Computed values

Within r2SCAN, Ba2Pd2Ag (Immm) is found to have a ħω_p of 3.19 eV, a v_F,rms of 5.27 ×10⁵ m/s, a ρλ of 27.3 ×10⁻¹⁶ Ω m², a lowest Drude plasma frequency of 2.26 eV, an ω_p,max of 3.66 eV and a product of bulk resistivity and mean free path (ρ_0λ) along the optimal axis of 22.3 ×10⁻¹⁶ Ω m².
tetragonal Ta₃Nb₃W₄Mo₂ (I4/mmm, no. 139) was studied in MACE-MPA-0 (machine-learned potential), where its isotropic aggregate V_S equals 2.445 km/s and its elastic-constant Debye temperature T_D equals 318.6 K.
MgIn2Se4 (R-3m) was studied in r2SCAN+SOC (remark: The undoped crystal's own electrons and holes change the coefficient by 10 μV/K or more up to 10¹⁹ per cm³ at 900 K, and the second set's often at heavier doping and lower temperature too. Those values, of which some even have their sign reversed, hang on the gap, and on giving electrons and holes the same relaxation time. r2SCAN usually makes a gap too narrow. HSE06 gives these bands a gap of 1.17 eV), where its 600 K conductivity-to-relaxation-time ratio (undoped) equals 0.0033 ×10¹⁸ per Ω m s and its 900 K conductivity-to-relaxation-time ratio (undoped) equals 0.071 ×10¹⁸ per Ω m s.
Within PBEsol, rhombohedral CsYSeTe (R3m, no. 160) (fixed CsAcSeTe cell) is found to have a frequency of the lowest Γ-point optical mode (negative values denote imaginary frequencies) of 38.91 cm^-1, an orientationally averaged electronic relative permittivity ε_r,∞ of 5.867, a n_∞ (orientational average) of 2.422 and a double refraction (n_e − n_o) of -0.355.
Within G0W0+BSE, Br (P21/c) is found to have an electron–hole binding energy of the lowest direct excitonic state of 0.431 eV.
A neutral As vacancy (site 1 of 2) in Ga4N3As (Pm) (32-atom cell, from the pure elements) was studied in HSE06 (remark: doubtful: it includes the strain energy of another functional's geometry), where its ΔE_f equals 0.07 eV.
rhombohedral Zn₃InBiSe₆ (R3, no. 146) was studied in PBEsol (remark: doubtful), where its harmonic average of the effective mass of holes over crystal directions equals 0.621 m0.
Within r2SCAN, monoclinic Mg₂AsPO₇ (Cm, no. 8) is found to have a density of 3.59 g/cm³.
Within r2SCAN, Ni3Sn4 (R-3m) is found to have an average partial charge on nickel by Bader partitioning of -0.46 e and an average partial charge on tin by Bader partitioning of 0.35 e.
Experimentally, Zr2SnC (P63/mmc) has a Young's modulus of 178 GPa. Zr₂SnC MAX phase was studied in r2SCAN, where its shear modulus μ equals 87 GPa and its Young's modulus E equals 215 GPa.
the interface of Si₁₋ₓGeₓ (x = 0.5) with Si₁₋ₓGeₓ (x = 0.8125), pseudomorphic on Si₀.₅Ge₀.₅(001) was studied in HSE06+SOC, where its conduction band offset of Si₀.₁₈₇₅Ge₀.₈₁₂₅ with respect to Si₀.₅Ge₀.₅ equals 0.173 eV, its valence band offset of Si₀.₅Ge₀.₅ with respect to Si₀.₁₈₇₅Ge₀.₈₁₂₅ equals -0.328 eV, its computed bandgap of Si₀.₅Ge₀.₅ equals 0.968 eV and its computed bandgap of Si₀.₁₈₇₅Ge₀.₈₁₂₅ equals 0.812 eV.
orthorhombic MgRu₆Si₅ (Immm, no. 71) was studied in r2SCAN, where its DOS at the Fermi level equals 0.21 per eV per atom.
Within r2SCAN, monoclinic MgZn₃S₄ (Pm, no. 6) is found to have a formation energy of -1.15 eV per atom.
rhombohedral LaAlH₆ (R3̄m, no. 166) was studied in r2SCAN, where its V_zz(La) equals -0.33 ×10²¹ V/m², its lanthanum electric field gradient (EFG) asymmetry parameter equals 0.00, its La NQCC (absolute value) equals 1.67 MHz, its highest zero-field quadrupole resonance frequency of the La nuclei equals 0.357 MHz, its V_zz(Al) equals -1.96 ×10²¹ V/m² and its aluminum electric field gradient (EFG) asymmetry parameter equals 0.00.
monoclinic NiSc₂NpO₈ (C2/m, no. 12) was studied in r2SCAN+U, where its V_zz(Ni) equals 6.66 ×10²¹ V/m², its nickel electric field gradient (EFG) asymmetry parameter equals 0.15, its Ni NQCC (absolute value) equals 26.1 MHz, its highest zero-field quadrupole resonance frequency of the Ni nuclei equals 13.1 MHz, its V_zz(Sc) equals -2.84 ×10²¹ V/m² and its scandium electric field gradient (EFG) asymmetry parameter equals 0.94.
orthorhombic CaMgAuGa (Cmc2₁, no. 36) was studied in r2SCAN, where its total DOS at the Fermi energy calculated with SOC equals 0.39 per eV per atom.
tetragonal Nb₅Te₄ (100) grown on tetragonal La₂O₂Te (103) was studied in r2SCAN+rVV10 (remark: this method failed a lab check: work of separation), where its work of separation equals 0.248 J/m2.
cubic Na₈HfSb₄ (Fd3̄m, no. 227) was studied in r2SCAN+rVV10, where its m_e* equals 0.92 m0.
cubic Cu₃Au (100) grown on tetragonal SrWO₄ (001) was studied in r2SCAN+rVV10, where its smallest cross-interface atomic separation equals 2.08 angstrom and its dipole-induced potential shift at the interface equals 1.00 eV.
orthorhombic (H₃O)CdCl₃ (Pnma, no. 62) was studied in HSE06, where its computed E_g^dir equals 5.09 eV and its computed E_gap with SO coupling equals 4.97 eV.
monoclinic V₂Ni₆Ru (C2/m, no. 12) was studied in r2SCAN+SOC, where its magnetization due to electron spin equals 0.20 T.
NbCoAl5 (P4/mmm) was studied in r2SCAN, where its DOS at the Fermi level equals 0.43 per eV per atom.
Within r2SCAN, tetragonal Pd₅AuP (P4/mmm, no. 123) is found to have a shortest Pd–P bond length of 2.40 angstrom and a shortest Pd–Au bond length of 2.78 angstrom.
Within r2SCAN, CoPd3 (P4/mmm) is found to have an average volume per atom of 14.1 Å3/atom.